## Mg2TiSnO6 (space group R3)
HSE06+BSE results
exciton binding energy (lowest direct state): 0.812 eV
energy of the first bright exciton: 4.134 eV
refractive index n at 589 nm with electron-hole interaction: 2.120

## YHBrI (space group P63mc)
G0W0+BSE results
exciton binding energy (lowest direct state): 0.424 eV
refractive index n at 589 nm with electron-hole interaction: 2.249

## CsHSe (space group Pm)
HSE06+BSE results
exciton binding energy (lowest direct state): 0.661 eV
energy of the first bright exciton: 2.877 eV
refractive index n at 589 nm with electron-hole interaction: 2.105

## zirconium molybdate (space group P-3m1), +2% [1-100] uniaxial strain, lateral dimensions fixed
HSE06+BSE results
exciton binding energy (lowest direct state): 1.275 eV
energy of the first bright exciton: 3.631 eV
refractive index n at 589 nm with electron-hole interaction: 2.092

## C14H14N4O6 (space group P-1), at 0.5 GPa
HSE06+BSE results
exciton binding energy (lowest direct state): 1.565 eV

## magnesium orthosilicate (space group I-42d)
HSE06+BSE results
exciton binding energy (lowest direct state): 0.738 eV
energy of the first bright exciton: 5.628 eV
refractive index n at 589 nm with electron-hole interaction: 1.692
measured: Mg2SiO4 (forsterite): refractive index = 1.67 (at 589 nm, single value for birefringent crystal)

## ZnN6 (space group C2), +1.6% biaxial strain in the (010) plane
HSE06+BSE results
exciton binding energy (lowest direct state): 2.590 eV
energy of the first bright exciton: 4.151 eV

## C2ZnN2 (space group I-42d), at a pressure of 8 GPa
HSE06+BSE results
exciton binding energy (lowest direct state): 1.444 eV
refractive index n at 589 nm with electron-hole interaction: 1.816
measured: C2ZnN2 (Pn-3m) at ambient pressure: refractive index = 1.47 (powder, at 589 nm, grain immersion in white light)

## strontium hexafluoroplumbate (space group R-3), lattice fixed to that of BaPbF6
HSE06+BSE results
exciton binding energy (lowest direct state): 2.361 eV
energy of the first bright exciton: 3.057 eV
refractive index n at 589 nm with electron-hole interaction: 1.718

## NaK2I3 (space group I4/mmm)
HSE06+BSE results
exciton binding energy (lowest direct state): 0.655 eV
energy of the first bright exciton: 4.015 eV
refractive index n at 589 nm with electron-hole interaction: 1.989

## ZnHfF6 (space group R-3), lattice fixed to that of ZnTiF6
HSE06+BSE results
exciton binding energy (lowest direct state): 2.641 eV
energy of the first bright exciton: 7.489 eV
refractive index n at 589 nm with electron-hole interaction: 1.593

## Fr2KAlCl6 (space group Fm-3m)
HSE06+BSE results
exciton binding energy (lowest direct state): 0.988 eV
reflectance (589 nm): 7.957 %
refractive index n (λ = 589 nm): 1.786

## carbon dioxide (space group Pbcn), at a pressure of 4.5 GPa
HSE06+BSE results
exciton binding energy (lowest direct state): 3.912 eV
refractive index n at 589 nm with electron-hole interaction: 1.617
measured: CO2 (solid, Pa-3) at ambient pressure: refractive index = 1.41 (at 589 nm)

## BeCaO2 (space group I-42d), +1% equibiaxial strain in (001)
HSE06+BSE results
exciton binding energy (lowest direct state): 0.817 eV
reflectance (589 nm): 10.26 %
refractive index n (λ = 589 nm): 1.942

## SrTiNb2O8 (space group C2/m), lattice fixed to that of SrGeNb2O8
HSE06+BSE results
exciton binding energy (lowest direct state): 0.943 eV
energy of the first bright exciton: 3.867 eV
refractive index n at 589 nm with electron-hole interaction: 2.102

## rock-salt NaF (space group Fm-3m), +3% biaxial strain in the (111) plane
HSE06+BSE results
exciton binding energy (lowest direct state): 1.822 eV
energy of the first bright exciton: 6.506 eV
refractive index n at 589 nm with electron-hole interaction: 1.417
measured: unstrained NaF (Fm-3m): exciton binding energy = 0.8 eV, refractive index = 1.34

## BaSiP2O8 (space group C2/m)
HSE06+BSE results
exciton binding energy (lowest direct state): 0.794 eV
refractive index n at 589 nm with electron-hole interaction: 1.730

## titania(B)
HSE06+BSE results
exciton binding energy (lowest direct state): 0.535 eV
energy of the first bright exciton: 4.032 eV
refractive index n at 589 nm with electron-hole interaction: 2.455
measured: TiO2 (anatase, I41/amd): refractive index = 2.55 (visible); TiO2 (rutile, P42/mnm): exciton binding energy = 6 meV

## CaMgSF2 (space group P4mm), lattice fixed to that of SrMgSF2
HSE06+BSE results
exciton binding energy (lowest direct state): 0.454 eV
energy of the first bright exciton: 3.916 eV
refractive index n at 589 nm with electron-hole interaction: 1.986

## C6H2Br4 (space group P21/c)
HSE06+BSE results
exciton binding energy (lowest direct state): 1.340 eV
refractive index n at 589 nm with electron-hole interaction: 2.154

## ordered Zr0.75Ti0.25O2 (space group P-43m), at a pressure of 2.5 GPa
G0W0+BSE results
exciton binding energy (lowest direct state): 0.575 eV
energy of the first bright exciton: 4.870 eV
refractive index n at 589 nm with electron-hole interaction: 2.332

## Cs2AsOF5 (space group I4mm)
HSE06+BSE results
exciton binding energy (lowest direct state): 3.064 eV
energy of the first bright exciton: 2.378 eV

## AuGeTaO5 (space group C2/c)
HSE06+BSE results
exciton binding energy (lowest direct state): 0.650 eV
energy of the first bright exciton: 2.538 eV

## SrCaSF2 (space group I4mm), 1/1 SL
HSE06+BSE results
exciton binding energy (lowest direct state): 0.671 eV
energy of the first bright exciton: 3.999 eV
refractive index n at 589 nm with electron-hole interaction: 2.107

## scheelite-type scandium vanadate
HSE06+BSE results
exciton binding energy (lowest direct state): 0.799 eV
energy of the first bright exciton: 3.563 eV
refractive index n at 589 nm with electron-hole interaction: 2.409

## BTeF (space group P3m1)
HSE06+BSE results
exciton binding energy (lowest direct state): 0.396 eV
energy of the first bright exciton: 2.995 eV
refractive index n at 589 nm with electron-hole interaction: 2.964

## molybdenum(VI) oxide-II (space group P21/m), +0.75% uniaxial strain parallel to [001]
HSE06+BSE results
exciton binding energy (lowest direct state): 1.167 eV
energy of the first bright exciton: 2.993 eV
refractive index n at 589 nm with electron-hole interaction: 2.446
measured: unstrained MoO3 (Pnma): refractive index = 2.3